Q: What does GGA-PBEsol give for ordered CdS0.5Te0.5 in R-3m (remark: without LO-TO splitting)?
A: The highest optical phonon frequency at Γ is 191 cm⁻¹.

Q: What does r²SCAN give for CsTl(NO3)2 in Pmm2 (remark: without LO-TO splitting)?
A: The highest optical phonon frequency at Γ is 1395 cm⁻¹.

Q: What does GGA-PBEsol give for InP (indium phosphide) (remark: without LO-TO splitting)?
A: The highest optical phonon frequency at Γ is 296 cm⁻¹.
As measured, it has a highest zone-centre phonon of 306.9 cm⁻¹ (zinc blende (B3), confocal micro-Raman).

Q: What does GGA-PBEsol give for Ir3Ni in P-6m2 (remark: without LO-TO splitting)?
A: The highest optical phonon frequency at Γ is 261 cm⁻¹.

Q: What does GGA-PBE give for YPO4 in I41/amd (on the lattice of YVO4) (remark: without LO-TO splitting)?
A: The highest optical phonon frequency at Γ is 940 cm⁻¹.
As measured, unstrained YPO4 (I41/amd) has a highest zone-centre phonon of 1058 cm⁻¹ (Raman).

Task: estimate the r²SCAN+rVV10 result for Mg3P2 (magnesium phosphide) in P-3m1 (remark: without LO-TO splitting).
Answer: highest optical phonon frequency at Γ 348 cm⁻¹

Q: What does GGA-PBEsol give for In2GaP3 in I-4m2 (remark: without LO-TO splitting)?
A: The highest optical phonon frequency at Γ is 341 cm⁻¹.

Q: What does PET-OMat-S (machine-learned potential) give for RuNiGe2 in P4/mmm (remark: without LO-TO splitting)?
A: The highest optical phonon frequency at Γ is 247 cm⁻¹.

Task: estimate the HSE result for Bi(HF2)3 in Pm-3 (remark: without LO-TO splitting).
Answer: highest optical phonon frequency at Γ 1399 cm⁻¹

Task: estimate the GGA-PBEsol result for ordered Ga0.5Al0.5N in R3m (P = 4.5 GPa) (remark: without LO-TO splitting).
Answer: highest optical phonon frequency at Γ 728 cm⁻¹

Q: What does r²SCAN give for AgRhS2 in R3m (remark: without LO-TO splitting)?
A: The highest optical phonon frequency at Γ is 384 cm⁻¹.

Q: What does LDA give for rock-salt ScS in Fm-3m (at 2 GPa) (remark: without LO-TO splitting)?
A: The highest optical phonon frequency at Γ is 352 cm⁻¹.

Q: What does GGA-PBEsol give for ordered Sc0.5Al0.5N in P-4m2 (remark: without LO-TO splitting)?
A: The highest optical phonon frequency at Γ is 655 cm⁻¹.

Q: What does GGA-PBEsol give for rock-salt NaBr in Fm-3m (remark: without LO-TO splitting)?
A: The highest optical phonon frequency at Γ is 136 cm⁻¹.
Experimentally, NaBr (Fm-3m) has a highest zone-centre phonon of 135 cm⁻¹ (film, far-infrared transmission).

Task: estimate the PBE+D3(BJ) result for KI in Fm-3m (on the lattice of RbI) (remark: without LO-TO splitting).
Answer: highest optical phonon frequency at Γ 75 cm⁻¹
In experiments on KI (Fm-3m), the highest zone-centre phonon is 101 cm⁻¹ (film, far-infrared transmission).

Q: What does PET-OMAD-S (machine-learned potential) give for HfWAlC in P-6m2 (remark: without LO-TO splitting)?
A: The highest optical phonon frequency at Γ is 656 cm⁻¹.